Simulation summary

Formula  Space group  System  observed  Functional  Volume [Å³ per atom]
Cu6Zn3Sn3Se4S8  Cm, monoclinic  -  -  r²SCAN  20.9
Co2Ni2In2BiSb  Pm  1 + 1 superlattice  -  PET-OMat-S (machine-learned potential)  17.8
ZrAg2Au  I-4m2  -  -  r²SCAN  18.3
SnSi3  Cm, monoclinic  -  -  HSE06  23.4
anti-cotunnite dimagnesium stannide  -  -  Mg2Sn (Fm-3m): volume 25.80 Å³/atom (diffraction)  r²SCAN  23.8
C6H4ClNO  P21  -1% biaxial strain in the (100) plane  -  rVV10  11.3
K2TiO2Se  C2/c, monoclinic  -  -  r²SCAN  20.6
scheelite-type lutetium vanadate  -  -0.8% isotropic strain within the (001) plane  unstrained LuVO4 (I41/amd): volume 12.80 Å³/atom (298 K, diffraction)  HSE06  11.4